Experimental results

- Cs2TiI6 (Fm-3m, 36 atoms per cell): unit cell volume (measured) 1521 Å³, or 42.25 Å³ per atom
- Si (diamond, Fd-3m, 8 atoms per cell, 298 K): unit cell volume (measured) 159.9 Å³, or 19.99 Å³ per atom
- La5C2Br9 (Pnma, Z = 4, 293 K, diffraction): unit cell volume (measured) 1855 Å³, or 28.99 Å³ per atom